With PBEsol, we obtain for CdMnOS [P4/nmm] (constrained to the CdCoOS lattice) a calculated band gap of 0.0 eV. Calculations on the gold bismuth arsenide Au2BiAs [R-3m] with HSE06 yield a calculated band gap with spin-orbit coupling of 0.00 eV. Calculations on the sodium lithium iron hydride NaLi3FeH6 [R-3m] with r2SCAN yield a distance to the next valence band of 0.11 eV. Calculations on Fm-3m ScAs(100) on P4/nmm WO3(001) with r2SCAN+rVV10 (remark: this method failed a lab check: work of separation) yield a work of separation of 0.940 J/m². With HSE06, we obtain for intermetallic IrPtAg2Al4 [P4mm] a volume of 15 Å³ per atom. With r2SCAN with HSE06 band edges, we obtain for V_Ga in ordered Ga1.75Al0.25O3 [P-1] (Wyckoff site 2i, x = 0.09, y = 0.09, z = 0.7) an emission width at 300 K (electron capture at charge -2) of 0.70 eV. With r2SCAN+rVV10, we obtain for RbKCa2Sb2 [P4mm] a rms displacement along one axis at 0 K (Rb) of 0.060 Å, a rms displacement along one axis at 0 K (K) of 0.079 Å, a rms displacement along one axis at 0 K (Ca) of 0.055 Å and a rms displacement along one axis at 0 K (Sb) of 0.044 Å. Calculations on barium hexafluoroplatinate(IV) [R-3m] with r2SCAN yield an energy above hull of 5 meV/atom, a cohesive energy of 4.29 eV/atom, a density of 6.31 g/cm³ and a formation energy with spin-orbit coupling of -2.688 eV/atom. With r2SCAN+rVV10, we obtain for NbSe2 [P-6m2] a nearest neighbours (Nb–Se) of 2.61 Å. Calculations on Ca_Na in β-sodium tetrahydroborate [P42/nmc] with r2SCAN with HSE06 band edges yield a zero phonon line (hole capture at charge 0) of 6.44 eV, a relaxation energy (hole capture at charge 0) of 0.56 eV, a mean phonon energy (hole capture at charge 0) of 110 meV, a lower bound on the Huang Rhys factor (hole capture at charge 0) of 5.1, a classical barrier to nonradiative capture (hole capture at charge 0) of 15.36 eV and an emission peak if radiative (hole capture at charge 0) of 5.88 eV. With r2SCAN + spin-orbit coupling, we obtain for PrPdP [P63/mmc] (remark: The undoped crystal's own electrons and holes change the coefficient by 10 μV/K or more up to 10²¹ per cm³ at 300 K, up to 10²¹ at 600 K and up to 10²¹ at 900 K, and the second set's often at heavier doping and lower temperature too. Those values, of which some even have their sign reversed, hang on the overlap, and on giving electrons and holes the same relaxation time. r2SCAN can close a real gap. In the DFT code and without spin-orbit coupling, HSE06 gives these bands no gap) a undoped conductivity over relaxation time (a, 300 K) of 200 ×10¹⁸ per Ω m s, a undoped conductivity over relaxation time (a, 600 K) of 200 ×10¹⁸ per Ω m s, a undoped conductivity over relaxation time (a, 900 K) of 200 ×10¹⁸ per Ω m s, a undoped conductivity over relaxation time (c, 300 K) of 44 ×10¹⁸ per Ω m s, a undoped conductivity over relaxation time (c, 600 K) of 47 ×10¹⁸ per Ω m s and a undoped conductivity over relaxation time (c, 900 K) of 52 ×10¹⁸ per Ω m s. Calculations on bismuth scandium oxide [Pnma] with r2SCAN yield an electron density of states mass of 0.67 m_e, an effective density of conduction states at 300 K of 1.4e+19 per cm³, a distance to the next conduction band of 0.82 eV, a hole mass of 1.9 m_e, a hole density of states mass of 5.9 m_e and an effective density of valence states at 300 K of 3.6e+20 per cm³. Calculations on Ra4Mg4SbP3H4 [P3m1] with PBEsol yield a formation energy of -0.7 eV per atom. Calculations on Re3ON [P-3m1] with r2SCAN yield a magnetic moment of 0.0 μB per atom. With PBEsol, we obtain for the sodium indium selenide NaInSe2 [R-3m] a lattice constant a of 3.973 Å and a lattice constant c of 20.887 Å. Experiment gives it a = 3.972, c = 20.89 Å (diffraction). Calculations on orthorhombic heptachromium tricarbide with MS2 (remark: in its own antiferromagnetic order) yield a magnetic moment of 0.0 μB per atom. Calculations on intermetallic Sc2RhGa8 [P4/mmm] with r2SCAN yield a width of hyperbolic range of 0.00 eV and a mean interband ε2 from 800 to 2500 nm of 37. Calculations on MgZn2(AsO4)2 [P21/c] (300 K) with r2SCAN yield a lattice thermal conductivity within one 100 nm grain (a) of 2.3 W/(m K), a lattice thermal conductivity within one 100 nm grain (b) of 1.5 W/(m K) and a lattice thermal conductivity within one 100 nm grain (c) of 1.8 W/(m K). Calculations on the chromium thorium selenide CrThSe3 [Pnma] with r2SCAN yield a formation energy of -1.5 eV per atom. Calculations on the cesium zinc indium chloride CsZnInCl4 [P21/m] with r2SCAN+rVV10 yield a bulk modulus of 17 GPa. Calculations on the manganese zinc telluride MnZn3Te4 [P-42m] with PET-OMat-S+D3(BJ) (machine-learned potential) yield a bulk modulus of 50 GPa. Calculations on SrLaCuTe2Se [Cmcm] with r2SCAN and r2SCAN+rVV10 yield a highest polar longitudinal frequency of 200 cm-1. With r2SCAN, we obtain for the potassium tin oxide KSnO2 [P-1] a formation energy of -1.7 eV per atom. Calculations on Pd2PtZn3 [P4/mmm] with r2SCAN yield a states at Fermi level with spin-orbit coupling of 0.19 per eV per atom. With HSE06, we obtain for lanthanum(III) molybdate(010) surface [C2/c] (top layer 2 O, then 4 O, from the bulk band edges) a surface electron affinity of 3.7 eV. Calculations on holes in α-molybdic oxide [Pnma] with r2SCAN + spin-orbit coupling yield a Seebeck coefficient at 300 K (doping 1e+18 per cm³) of 667 μV/K, a Seebeck coefficient at 300 K (doping 1e+19 per cm³) of 469 μV/K, a Seebeck coefficient at 300 K (doping 1e+20 per cm³) of 273 μV/K and a Seebeck coefficient at 300 K (doping 1e+21 per cm³) of 95 μV/K. With r2SCAN, we obtain for intermetallic NbNiCuZn [P4mm] a plasma frequency of 5.89 eV, a rms Fermi velocity of 5.29 ×10⁵ m/s, a resistivity times mean free path of 8.01 ×10⁻¹⁶ Ω m², a lowest plasma frequency of 4.69 eV, a highest plasma frequency of 6.41 eV and a resistivity times mean free path along best axis of 6.94 ×10⁻¹⁶ Ω m². With r2SCAN+DMFT at 600 K with a fixed double counting, paramagnetic, with an assumed rate for phonons, we obtain for the iron cobalt germanide Fe3Co4Ge [P4/mmm] a resistivity at 600 K by DMFT of 138 μΩ cm and a paramagnet's Seebeck coefficient at 600 K by DMFT of -15 μV/K. Calculations on intermetallic MoCo5 [P-62m] with r2SCAN yield an interband ε2 (3 eV) of 31 and an interband ε2 (5 eV) of 7.2. Calculations on holes in half-Heusler ErAuSn [F-43m] with HSE06 yield a highest power factor over relaxation time (300 K) of 12 ×10¹⁰ W/(m K² s), a highest power factor over relaxation time (600 K) of 31 ×10¹⁰ W/(m K² s) and a highest power factor over relaxation time (900 K) of 53 ×10¹⁰ W/(m K² s). Calculations on intermetallic Hf2ZnNi3Al2 [P-4m2] with PET-OMat-S (machine-learned potential) yield a formation energy of -0.5 eV per atom. With r2SCAN+rVV10 with HSE06 band edges, we obtain for As on S's site in SrS3 [Aea2] (site 4a at 0 0 0.46) (remark: further charges may be stable) an emission width at 300 K (electron capture at charge 0) of 0.35 eV.